Simulation summary

At the PBEsol+DMFT level, TiPtSe4 in P-3m1 (on the lattice of TiPtS4) shows a γel of 3.528 mJ/(mol K²). According to PBEsol+DMFT, the lanthanum rhodium bismuth oxide LaRhBiO6 in P312, #149 has a γel of 49.815 mJ/(mol K²). According to PBEsol+DMFT, Ni2WCu in P4/mmm has a γel of 6.016 mJ/(mol K²). At the PBEsol+DMFT level, intermetallic Y2FeCo3 in P6_3/mmc, #194 shows a γel of 41.850 mJ/(mol K²). At the PBEsol+DMFT level, Ta2CrZn in P4/mmm shows a γel of 3.328 mJ/(mol K²). According to PBEsol+DMFT, the dysprosium copper nickel germanide DyCuNiGe2 in I-4m2, #119 has a γel of 4.825 mJ/(mol K²). According to PBEsol+DMFT, CrB-type niobium monoboride (NbB) ((010) biaxial strain, ε = +3%) has a γel of 1.252 mJ/(mol K²). In experiments on unstrained NbB (Cmcm), the Sommerfeld coefficient is 1.39 mJ/(mol K²) (traces of Nb3B2). According to PBEsol+DMFT, the scandium titanium boride Sc2TiB6 in P6/mmm, #191 has a γel of 6.318 mJ/(mol K²). According to PBEsol+DMFT, Ni2GeS4 in Fd-3m has a γel of 26.159 mJ/(mol K²). According to PBEsol+DMFT, LaTi2B2 in Fmmm has a γel of 13.145 mJ/(mol K²). According to PBEsol+DMFT, intermetallic Mn3Co in Pm-3m, #221 has a γel of 23.112 mJ/(mol K²). According to PBEsol+DMFT, CCr4SZn2 in P-3m1, #164 (remark: not the ground state) has a γel of 104.40 mJ/(mol K²). At the PBEsol+DMFT level, Ba2PtNi3 in R-3m shows a γel of 9.588 mJ/(mol K²). According to PBEsol+DMFT, intermetallic Nb2Ta in C2/m, #12 has a γel of 9.909 mJ/(mol K²). At the PBEsol+DMFT level, intermetallic LaCoAl4 in Cmcm, #63 shows a γel of 6.180 mJ/(mol K²). At the PBEsol+DMFT level, the titanium niobium tin arsenide TiNbSn2As2 in P4mm, #99 shows a γel of 4.146 mJ/(mol K²). According to PBEsol+DMFT, intermetallic Ta3Nb2Zn in P4/mmm, #123 has a γel of 14.796 mJ/(mol K²). At the PBEsol+DMFT level, the cobalt aluminum germanide CoAlGe in P4/nmm, #129 shows a γel of 4.773 mJ/(mol K²). At the PBEsol+DMFT level, intermetallic Mo6PtGa in Pm-3, #200 shows a γel of 10.568 mJ/(mol K²). At the PBEsol+DMFT level, intermetallic Co12Cu3Pd in P-6m2, #187 shows a γel of 242.2 mJ/(mol K²). According to PBEsol+DMFT, rhodium (Rh) has a γel of 3.691 mJ/(mol K²). Experiment gives it a Sommerfeld coefficient of 4.65 mJ/(mol K²) (from 1.8 to 4.2 K, from the heat capacity). According to PBEsol+DMFT, Zr2Hf2CoIrSi4 in C222 has a γel of 25.35 mJ/(mol K²). At the PBEsol+DMFT level, intermetallic W2Mo2Al3Pt in Cmm2, #35 shows a γel of 14.040 mJ/(mol K²). At the PBEsol+DMFT level, intermetallic RuCo7 in Pmmm, #47 shows a γel of 99.92 mJ/(mol K²). At the PBEsol+DMFT level, Ni6SnSb in P-6m2 (1 + 1 superlattice) shows a γel of 16.808 mJ/(mol K²). According to PBEsol+DMFT, the cobalt zirconium tantalum silicide Co4ZrTaSi4 in Cmmm, #65 ((001) biaxial strain, ε = -1.6%) has a γel of 12.80 mJ/(mol K²). At the PBEsol+DMFT level, CaCoZn3 in Pm-3m (at 15 GPa) shows a γel of 4.735 mJ/(mol K²). According to PBEsol+DMFT, the copper silver iridium bromide CuAgIrBr6 in R3, #146 ((0001) biaxial strain, ε = -1.2%) has a γel of 27.576 mJ/(mol K²). According to PBEsol+DMFT, the (110) intermetallic Ni8Cu surface in I4/mmm, #139 (5.2-Å-thick slab) has a γel of 313.74 mJ/(mol K²). At the PBEsol+DMFT level, TiWCSi in R3m shows a γel of 7.668 mJ/(mol K²). According to PBEsol+DMFT, the (10-10) surface plane of calcium nickel antimonide Ca6NiSb2 in P-62m, #189 (7.1-Å-thick slab) has a γel of 5.049 mJ/(mol K²). At the PBEsol+DMFT level, the palladium nickel germanide PdNiGe in P4/nmm, #129 shows a γel of 1.209 mJ/(mol K²).